NaCu6Se4 (#166) by r²SCAN -> formation enthalpy -0.30 eV/atom
Sr2AgMg (#38) by LDA -> formation enthalpy -0.15 eV/atom
Pb2CdS2Se (#164) by PET-OMat-S (machine-learned potential) -> formation enthalpy -0.52 eV/atom
Tl2MnV2Se6 (#12) by r2SCAN+rVV10 -> formation enthalpy -0.75 eV/atom
KTlIn2Br4 (#10) by r2SCAN+rVV10 -> formation enthalpy -1.05 eV/atom
C12H18N8O2 (#2) by r2SCAN+rVV10 -> formation enthalpy -0.18 eV/atom
FeCoRhZn (F-43m) by r²SCAN -> formation enthalpy -0.22 eV/atom
La8Pt5Au (#82) by r²SCAN -> formation enthalpy -1.05 eV/atom
Co5PdAl6 (#65) by r²SCAN -> formation enthalpy -0.60 eV/atom
2H-NbS2 by RPA@r2SCAN (remark: doubtful: a label or description may not fit the structure that was computed) -> formation enthalpy -1.23 eV/atom [measured: NbS2 (phase not stated): formation enthalpy -356 kJ/mol (298.15 K)]
AlTe (P-6m2) by r²SCAN -> formation enthalpy -0.47 eV/atom
TmPO4 (#141) by revPBE+D3 -> formation enthalpy -3.02 eV/atom [measured: formation enthalpy -1965 kJ/mol (powder, 298.15 K, oxide-melt solution calorimetry)]
ordered Ni3Cu2Al0.5Ga0.5 (#12) by SevenNet-l3i5 (machine-learned potential) -> formation enthalpy -0.22 eV/atom
LaPd2Si2 (#139) by r²SCAN -> formation enthalpy -0.96 eV/atom
Hf2CSn (R3m) by HSE06 (remark: doubtful: it includes the strain energy of another functional's geometry) -> formation enthalpy -0.84 eV/atom
MgZrIr (Pnma) by r²SCAN -> formation enthalpy -0.69 eV/atom
SeS2 (Pa-3) by HSE06+D3(BJ) (remark: doubtful: it includes the strain energy of another functional's geometry) -> formation enthalpy 0.53 eV/atom
cubic GaMo4S8 by optB86b-vdW -> formation enthalpy -0.86 eV/atom
GaBr2I (#12) by vdW-DF -> formation enthalpy -0.96 eV/atom
Ag5Zn6Ga (Immm) by r²SCAN -> formation enthalpy -0.01 eV/atom
Ag2VF8 (#12) by r2SCAN+rVV10 -> formation enthalpy -2.20 eV/atom
CsK2Nb3O9 (#156) by PBEsol -> formation enthalpy -2.57 eV/atom
Ba12Sr5RhU6O36 (#2) by HSE06 -> formation enthalpy -3.12 eV/atom
HfTaGaC (#164) by WC (remark: doubtful: it includes the strain energy of another functional's geometry) -> formation enthalpy -0.69 eV/atom
Ni2CuC2 (#164) by r²SCAN -> formation enthalpy 0.27 eV/atom
Sc2Te3 (C2/m) by r2SCAN+rVV10 -> formation enthalpy -1.44 eV/atom
ordered Na0.5Cs0.5CaCl3 (#146) by PBEsol -> formation enthalpy -2.26 eV/atom
Hf3Co8Zn (#160) by r²SCAN -> formation enthalpy -0.23 eV/atom
Sr2YbNbO6 (P21/c) by PBEsol -> formation enthalpy -3.04 eV/atom
HfCuSi (#194) by HSE06 -> formation enthalpy -0.58 eV/atom
CsHgF (#129) by r²SCAN -> formation enthalpy -1.85 eV/atom
SrCu4Si2 (#140) by r²SCAN -> formation enthalpy -0.24 eV/atom